Simulation summary

| Compound | Space group | System | expt. | Functional | Atomic volume [Å³/atom] |
|---|---|---|---|---|---|
| OsSe2Cl12 | Fdd2 | - | - | r²SCAN+rVV10 | 25.1 |
| NbVRh2 | P4/mmm | - | - | r2SCAN | 14.7 |
| C24H44Cu2O10 | P-1 | - | - | r²SCAN+rVV10 | 9.1 |
| Be7H4Te5 | P3 | - | - | r²SCAN+rVV10 | 17.2 |
| L12 ThRh3 | - | - | volume 17.82 Å³/atom (diffraction) | PBE | 17.6 |
| Sn2C3 | I-4m2 | - | - | TM | 13.8 |
| K2MoCl4Br2 | I4/mmm | - | - | HISS | 29.4 |
| W2O2I3 | C2/m | without spin polarization | - | r²SCAN+rVV10 | 26.4 |
| Pt3CuAl2 | P3m1 | (0001) biaxial strain, ε = +3.6% | - | r2SCAN | 15.3 |
| Al2Ge2O7 | C2/m | - | Al2Ge2O7 (C2/c): volume 11.39 Å³/atom (diffraction) | HSE06 | 10.7 |
| Pr2Te4O11 | C2/c | - | volume 15.30 Å³/atom (diffraction) | revPBE | 17.5 |
| Na3CeSb2S6 | C2/m | - | - | r2SCAN | 23.5 |
| Sr3In2P4 | C2/c | - | - | r2SCAN | 27.3 |
| ordered SrSe0.5Te0.5 | P4/mmm | - | - | LAK | 35.5 |
| K2RaIrO4 | I-4m2 | - | - | r2SCAN | 18.2 |
| Nb5Rh6Au | Immm | - | - | r2SCAN | 15.6 |
| caesium hexafluorophosphate (CsPF6) | F-43m | - | - | r2SCAN | 22.3 |
| ordered TiS0.5Se1.5 | C2/m | - | - | rVV10 | 21.9 |
| RhCoPtAl | Pmmm | parallel spin alignment | - | PBEsol | 12.9 |
| BaMo0.5Nb0.5O3 | Pm-3m | disordered solid solution | - | r²SCAN+U | 13.9 |
| CaGe2 | P-3m1 | - | - | r2SCAN | 23.0 |
| Ca2NpTaN5 | Cmc21 | - | - | r2SCAN | 14.5 |
| Sc3IrGe2 | Pnma | - | - | r2SCAN | 19.4 |
| lutetium sesquiselenide (Lu2Se3) | R-3 | - | - | SevenNet-l3i5 (machine-learned potential) | 28.3 |
| Na2CdGe2Se6 | Cc | - | volume 27.11 Å³/atom (296 K, diffraction) | LAK | 28.7 |
| TlAlPAs | P3m1 | - | - | LDA | 24.4 |
| Ca4CePa3N8 | R-3m | - | - | r2SCAN | 15.6 |
| NaPaO3 | Pm-3m | - | - | r2SCAN | 16.2 |
| Cd3PCl3 | P-3m1 | - | volume 25.71 Å³/atom (diffraction) | r²SCAN+rVV10 | 25.6 |
| CaIrPtSi2 | I-4m2 | - | - | r2SCAN | 16.8 |
| TlGdCu2F8 | I422 | - | - | r²SCAN+U | 14.7 |
| Cd2HgSe3 | Cc | - | - | GAM | 32.0 |